Compound; Symmetry; System; Functional; Atomic volume [A^3/atom]; measured
Mg3Sb2; P-3m1; -; DFT (PBEsol); 26; volume = 26.18 Å³/atom (diffraction)
MgBr2 (magnesium bromide); P-3m1; -; DFT (PBE); 32; -
bct indium; -; under uniaxial strain of -1.2% in the [100] direction; DFT (PBEsol); 26; unstrained In (I4/mmm): volume = 26.14 Å³/atom (diffraction)
HfZrCN; P3m1; -; r2SCAN meta-GGA; 12; -
CsNO2 (cesium nitrite); Cm; -; r²SCAN+rVV10; 22; -
zinc-blende gallium arsenide; -; -; DFT (PBEsol); 23; volume = 22.59 Å³/atom (diffraction)
NaHgBi; P63mc; -; r2SCAN meta-GGA; 28; -
B11 ZrAg; P4/nmm; at p = 9 GPa; MACE-MPA-0 (machine-learned potential); 19; ZrAg (P4/nmm) at ambient pressure: volume = 19.85 Å³/atom (diffraction)